Task: give the experimental result for ThAs2 (Fe2As type, P4/nmm, 6 atoms per cell).
Answer: conventional cell volume 143.4 Å³, or 23.89 Å³ per atom

Task: give the experimental result for Ni2B (CuAl2 type, I4/mcm, Z = 4, X-ray powder diffraction).
Answer: conventional cell volume 105.7 Å³, or 8.81 Å³ per atom

Task: give the experimental result for Sm3S4 (Th3P4 type, I-43d, 28 atoms per cell).
Answer: conventional cell volume 626.3 Å³, or 22.37 Å³ per atom

Q: What conventional cell volume has been measured for Na4GeH28Se4O14 (C2, Z = 2, diffraction)?
A: 1120 Å³, or 10.98 Å³ per atom.

Q: What conventional cell volume has been measured for K2SrTa2O7 (I4/mmm, 24 atoms per cell, powder X-ray diffraction)?
A: 346.1 Å³, or 14.42 Å³ per atom.

Task: give the experimental result for Sr3Ti2O5F4 (I4/mmm, Z = 2, 295 K, powder XRD).
Answer: conventional cell volume 357.2 Å³, or 12.76 Å³ per atom

Q: What conventional cell volume has been measured for ZnGeN2 (Pna21, 16 atoms per cell, diffraction)?
A: 182.5 Å³, or 11.40 Å³ per atom.

Task: give the experimental result for Lu2Co17 (Th2Ni17 type, P63/mmc, 38 atoms per cell).
Answer: conventional cell volume 476.7 Å³, or 12.54 Å³ per atom